## CdI2 (P3m1, 21 atoms per cell, diffraction)
Measured results
unit cell volume: 744.8 Å³

## CaCO3 (hexagonal axes, R-3c, hexagonal axes, 30 atoms per cell, powder, phase in biochar gasified at 700 C, XRD Rietveld refinement)
Measured results
unit cell volume: 368.4 Å³

## TiC (Fm-3m, 8 atoms per cell, diffraction)
Measured results
unit cell volume: 97.34 Å³

## InLa3 (ordered Cu3Au type, Pm-3m, 4 atoms per cell)
Measured results
unit cell volume: 130.7 Å³